First-principles data

Compound & Space group & Case & Functional & Remark & Result & experiment \\
\hline
a-Sr0.7Al0.3O1.15/GaN heterojunction & - & - & r2SCAN with hybrid band edges & a learned potential made the glass; this method failed a lab check: barrier for electrons & conduction-band offset ΔE_c (barrier for electrons) 1.502 eV & - \\
Sr2CuTaS5 & Cmc21 & - & r²SCAN & - & plasma frequency 0.58 eV; r.m.s. Fermi speed 1.84 ×10⁵ m/s; product of resistivity and mean free path 289 ×10⁻¹⁶ Ω m²; lowest Drude plasma frequency 0.33 eV; Drude plasma energy (maximum over directions) 0.87 eV; figure of merit ρλ along the optimal transport axis 148 ×10⁻¹⁶ Ω m² & - \\
ε-FeSi & P213 & - & PBEsol & - & bulk modulus 239 GPa & bulk modulus = 172 GPa (B20, powder, X-ray diffraction in multianvil apparatus) \\
CaScPuO6 & P-31c & - & r2SCAN+U & - & absolute local spin moment on Pu including SOC 1.12 μB; spin contribution to the total magnetic moment with SOC 0.96 μB per formula unit & - \\
Sr18Co12O35 & P1 & - & r2SCAN+U shifted to the HSE06 gap & - & theoretical blueshift of the absorption onset from the bandgap 0.33 eV; direct absorption onset at α = 10 μm⁻¹ 3.34 eV; coefficient of direct absorption for 589 nm light 0.00 per μm; ideal solar cell efficiency for a 0.5 μm thick absorber with direct absorption only 8.3 % & - \\
Na3AsS4 & I-43m & - & r²SCAN & - & theoretical bandgap energy 1.95 eV & - \\
LiTaRhIn & F-43m & - & r²SCAN & - & crystallographic density D_x 10.77 g/cm³; decomposition energy (negative if stable) 51 meV/atom & - \\
BaZn2(BO3)2 & P212121 & - & r²SCAN & - & stiffness coefficient c11 161 GPa; stiffness coefficient c12 53.5 GPa; stiffness coefficient c13 58.1 GPa; stiffness coefficient c22 77.9 GPa; stiffness coefficient c23 74.6 GPa; stiffness coefficient c33 119 GPa & - \\
Sc5Cu4In & P4/mmm & - & r²SCAN & - & formation energy per atom -0.32 eV/atom & - \\
Ta7Nb5 & Cmmm & - & SG4 & - & N(E) within ~0.4 eV of E_F 1.385 states/eV per atom & - \\
MgNbNi2 & Fm-3m & - & r²SCAN & - & real part of the dielectric function at 633 nm 8.6; dielectric loss factor ε″ at 633 nm wavelength 25 & - \\
Ag4Zn4In & I4/mmm & - & r²SCAN & - & ρλ along the worst axis 10.4 ×10⁻¹⁶ Ω m² & - \\
gamma-N & - & - & r2SCAN+rVV10 & - & E_above_hull 0.0 meV/atom; energy of cohesion 4.84 eV/atom; crystallographic density D_x 1.15 g/cm³ & N (solid): density = 1.03 g/cm³ (solidified gas); N (solid, P63/mmc): cohesive energy = 4.94 eV per atom (at 298.15 K or the melting point, not 0 K) \\
Pt(111)/ZnO2H2(001) interface, fit 2 & - & - & r2SCAN+rVV10 & - & d_min (film–substrate) 2.05 Å; interface dipole potential step ΔV -0.262 eV & - \\
Re(10-10)/Li3TaO4(001) & - & - & r2SCAN+rVV10 with HSE06 band edges & this method failed a lab check: a barrier's change between two metals on one substrate & φ_Bn 2.16 eV; φ_Bp 4.00 eV & - \\
La2CrMoO8 & C2 & +2% uniaxial strain along [001] & PBEsol & - & lowest optical phonon frequency at Γ (imaginary shown as negative) 34.42 cm⁻¹ & - \\